First-principles data

Formula  Symmetry  System  Theory  Remark  Result  experimental value
SnGe2  C2/m  -  vdW-DF-cx  -  average DOS within approximately ±0.4 eV of the Fermi level 0.110 states/eV per atom  -
rhombohedral intermetallic Ba2Au3  R-3m  neutral O_i center, periodic cell with 35 atoms  PBEsol  -  average DOS within approximately ±0.4 eV of the Fermi level 0.459 states/eV per atom  -
hexagonal intermetallic Sc2RuAl3  P63/mmc  -  mBEEF  -  average DOS within approximately ±0.4 eV of the Fermi level 0.568 states/eV per atom  -
orthorhombic VCr2AlB4 (vanadium chromium aluminum boride)  Pmmm  W_V center, site fraction 1/4  optB86b-vdW  -  average DOS within approximately ±0.4 eV of the Fermi level 0.390 states/eV per atom  -
Zr4GaSi  I422  -  PBEsol  -  average DOS within approximately ±0.4 eV of the Fermi level 0.832 states/eV per atom  -
rhombohedral ordered LaP0.5As0.5  R-3m  -  BEEF-vdW  -  average DOS within approximately ±0.4 eV of the Fermi level 0.185 states/eV per atom  -
ZrTiAu6  C2/m  neutral Ti-on-Au antisite (next to 8 Au, 2 Ti and 2 Zr), 32-atom cell  PBEsol  -  average DOS within approximately ±0.4 eV of the Fermi level 0.711 states/eV per atom  -
orthorhombic Ag2ZnAlTe4 (silver zinc aluminum telluride)  Aem2  -  r2SCAN+SOC  -  average DOS within approximately ±0.4 eV of the Fermi level 0.405 states/eV per atom  -
tetragonal Ca2Cu3NiAs4 (calcium copper nickel arsenide)  P-4m2  neutral Va_As center (site 3 of 3), periodic cell with 30 atoms  rMS-RPBEl  -  average DOS within approximately ±0.4 eV of the Fermi level 0.438 states/eV per atom  -
famatinite Cu3SbS4  I-42m  Ag substituting for Sb, 1 in 4  r2SCAN  -  average DOS within approximately ±0.4 eV of the Fermi level 0.425 states/eV per atom  -
tetragonal intermetallic MoCu  P4/mmm  -  mBEEF  -  average DOS within approximately ±0.4 eV of the Fermi level 0.670 states/eV per atom  -
Hf3TaS6TeSe  Cm  -  r2SCAN+rVV10  -  average DOS within approximately ±0.4 eV of the Fermi level 0.344 states/eV per atom  -
orthorhombic intermetallic NbCu2CoAl2  Pmma  -  r2SCAN+rVV10  -  average DOS within approximately ±0.4 eV of the Fermi level 0.528 states/eV per atom  -
tetragonal ScMnFe2C (scandium manganese iron carbide)  P4/mmm  neutral Sc_Mn center, periodic cell with 40 atoms  PBEsol  -  average DOS within approximately ±0.4 eV of the Fermi level 1.015 states/eV per atom; DOS spin polarization near EF -11.05 %; M_tot per cell 3.376 μB; largest single-site spin moment (m_max) 1.531 μB  -
tetragonal intermetallic HfRhNi2  P4/mmm  Pd_Rh center, site fraction 1/8  r2SCAN  -  average DOS within approximately ±0.4 eV of the Fermi level 0.541 states/eV per atom; DOS spin polarization near EF -45.33 %; M_tot per cell 4.347 μB; largest single-site spin moment (m_max) 0.295 μB  -
hexagonal Sc5Si3 (scandium silicide)  P63/mcm  -  MS-B86bl  -  average DOS within approximately ±0.4 eV of the Fermi level 0.609 states/eV per atom  -
cubic spinel CuRh2O4  -  -  r2SCAN  -  average DOS within approximately ±0.4 eV of the Fermi level 0.695 states/eV per atom; DOS spin polarization near EF -44.76 %; largest single-site spin moment (m_max) 0.359 μB  CuRh2O4 (tetragonally distorted spinel, I41/amd): ordered moment 0.56 μB (powder, for Cu, 4 K, neutron scattering)
tetragonal Ca5Ge3 (calcium germanide)  I4/mcm  Si_Ge center (8-fold site), site fraction 1/12  r2SCAN  -  average DOS within approximately ±0.4 eV of the Fermi level 0.474 states/eV per atom  -
monoclinic Ni3Ag6Sb2 (nickel silver antimonide)  C2/m  -  AM05  -  average DOS within approximately ±0.4 eV of the Fermi level 0.533 states/eV per atom  -
tetragonal intermetallic NbMoWAl  P4/mmm  superlattice with 2/2 periodicity  HSE06  -  average DOS within approximately ±0.4 eV of the Fermi level 0.570 states/eV per atom  -
cubic perovskite SrNiO3  -  -  r2SCAN  -  average DOS within approximately ±0.4 eV of the Fermi level 0.863 states/eV per atom; largest single-site spin moment (m_max) 0.773 μB  -
monoclinic intermetallic ZnAl3  C2/m  -  rMS-RPBEl  -  average DOS within approximately ±0.4 eV of the Fermi level 0.365 states/eV per atom  -
NbWSnS6  -  sheet  r2SCAN+SOC  -  average DOS within approximately ±0.4 eV of the Fermi level 0.285 states/eV per atom  -
triclinic intermetallic Ti2NiAl9  P-1  -  optB86b-vdW  -  average DOS within approximately ±0.4 eV of the Fermi level 0.478 states/eV per atom  -
Y6Sb5S  C2/m  -  r2SCAN  -  average DOS within approximately ±0.4 eV of the Fermi level 0.195 states/eV per atom  -
tetragonal UCu2Si2 (uranium copper silicide)  I4/mmm  -  r2SCAN  -  average DOS within approximately ±0.4 eV of the Fermi level 0.564 states/eV per atom; largest single-site spin moment (m_max) 2.433 μB  ordered moment 2 μB (for U, neutron powder diffraction)
monoclinic intermetallic MnPdPt4  C2/m  -  r2SCAN+rVV10  not the ground state  average DOS within approximately ±0.4 eV of the Fermi level 1.023 states/eV per atom; DOS spin polarization near EF 13.76 %; largest single-site spin moment (m_max) 4.157 μB; mixing energy relative to MnPt5 and MnPd5 in the C2/m structure 3.239 meV/atom  -
tetragonal intermetallic Mg6GaSn  P4/mmm  -  r2SCAN  -  average DOS within approximately ±0.4 eV of the Fermi level 0.350 states/eV per atom  -
tetragonal ordered Cs0.5K0.5AgF3  I422  -  rSCAN  -  average DOS within approximately ±0.4 eV of the Fermi level 0.267 states/eV per atom  -
TiAl  P3m1  Hf substituting for Ti (site 1 of 5), 1 in 20  HSE06  -  average DOS within approximately ±0.4 eV of the Fermi level 0.605 states/eV per atom  -
trigonal ZrTiWTe6 (zirconium titanium tungsten telluride)  P312  -  HSE06  -  average DOS within approximately ±0.4 eV of the Fermi level 0.442 states/eV per atom  -
trigonal intermetallic Nb6PdGa  P-3  -  SCAN+rVV10  -  average DOS within approximately ±0.4 eV of the Fermi level 0.946 states/eV per atom  -